DFT results

r2SCAN predicts that CaV2O6 [C2/m] has a vibrational free energy (50 K) of 74 meV/atom, a vibrational free energy (100 K) of 72 meV/atom, a vibrational free energy (200 K) of 64 meV/atom, a vibrational free energy (298 K) of 48 meV/atom, a vibrational free energy (600 K) of -34 meV/atom and a vibrational free energy (1000 K) of -198 meV/atom.
r2SCAN gives NaBi5Nb4O18 [Cm, #8] a formation energy of -2.21 eV per atom.
r2SCAN+rVV10 predicts that cubic C(110) grown on cubic BeSe(110) has a shortest distance across of 1.76 Å.
HSE06 gives a configurationally random alloy of Sc1.792Lu0.208O3 [Ia-3, #206] a calculated band gap with spin-orbit coupling of 5.51 eV.
r2SCAN+rVV10+SOC predicts that GeAs2Te4 [R-3m, #166] (-3.6% uniaxial strain along [1-100], other dimensions held) (remark: doubtful: the gap is so narrow that the bands may be crossed or inverted) has a calculated smallest direct gap of 0.175 eV.
LAK gives MgZn3S2TeSe [Pm] (remark: doubtful: it includes the strain energy of another functional's geometry) a formation energy of -0.99 eV per atom.
r2SCAN predicts that CoCuAs [F-43m, #216] has a density of 7.945 g/cm³, a mean distance to the nearest neighbour of 2.375 Å, a lattice constant a of 5.485 Å and a mean distance from the Cu site to its 4 nearest neighbours of 2.375 Å.
r2SCAN+rVV10 gives Ca4Sb2Te [I-42d] an electron effective mass of 1.40 electron masses.
r2SCAN+D3(BJ) predicts that Ge4S5Se3 [Pm] has a density of 4.542 g/cm³, a mean distance to the nearest neighbour of 2.432 Å, a lattice constant a of 6.016 Å, a lattice constant b of 3.483 Å, a lattice constant c of 12.00 Å and a β of the conventional cell of 90.40 °.
r2SCAN + SOC predicts that Mn4Ni15Ge [P4/mmm, #123] has a spin magnetisation of 1.21 T.
r2SCAN0 predicts that vacancy-ordered double perovskite Cs2TeBr6 (on the r2SCAN+rVV10 structure) has a calculated band gap of 3.26 eV. When it is measured, the optical gap is 1.9 eV (powder, absorption edge).
r2SCAN+D3(BJ) gives GaI2 [C2/m, #12] (remark: doubtful: it relaxed to a cell whose proportions differ from the given one's by over 8%) a formation energy of -0.77 eV per atom.
r2SCAN predicts that Li5AuO2Te [P4/mmm, #123] has an electron effective mass of 0.50 electron masses.
HSE06 predicts that a carbon atom occupying a silicon lattice site neighboring a carbon atom occupying a silicon lattice site in zinc blende Si0.5Ge0.5 (an ordered alloy) (remark: C_Si–C_Si can rearrange into a lower defect; C_Si(0) can rearrange into a lower defect) has a binding energy (positive if they attract) (C_Si(0) + C_Si(0) → C_Si–C_Si(0)) of -0.18 eV.
r2SCAN gives Ba2Au3InGe4 [P-4m2, #115] a volume of 23.4 Å³ per atom.
HSE06 predicts that a sodium atom occupying a zinc lattice site neighboring an interstitial hydrogen atom in wurtzite ZnO [P6_3mc, #186] (remark: a level of Na_Zn may be missing) has a binding energy (positive if they attract) (Na_Zn(-1) + H_i(+1) → Na_Zn–H_i(0)) of 0.98 eV.
r2SCAN predicts that AgBiF4(112) [I4_1/amd, #141] has a surface energy of 0.33 J/m².
LDA gives ordered In0.375Ga0.5Al0.125P [Pm, #6] (+4.5% shear strain between [100] and [010]) an electron effective mass of 0.11 electron masses.
r2SCAN predicts that CaRuPd2Ga4 [R-3m, #166] has a colour CIELAB (L*) of 78, a colour CIELAB (a*) of -3, a colour CIELAB (b*) of 11 and a colour CIELAB (C*) of 11.
r2SCAN + SOC gives C24H20N4 [I-42m] a valence spin splitting of 0.00 meV and a conduction spin splitting of 0.00 meV.
r2SCAN gives K2Li4UO6 [P-3m1] a distance to the next valence band of 0.00 eV.
r2SCAN with HSE06 band edges predicts that a titanium antisite on the bismuth site in monoclinic Bi4Ti3O12 (site 2a at 0.45 0.25 0.74) has an emission width at 300 K (hole capture at charge 0) of 0.60 eV.
r2SCAN+rVV10 gives Fr2LiSbCl6 [Fm-3m] an energy above hull of 1 meV/atom, a density of 4.53 g/cm³ and a formation energy with spin-orbit coupling of -1.834 eV/atom.
PBEsol gives Mg2Hf2Sc [I4/mmm, #139] (on the lattice of Mg2Hf2Ti) a density of states within about 0.2 eV of the Fermi level of 0.957 states/eV per atom.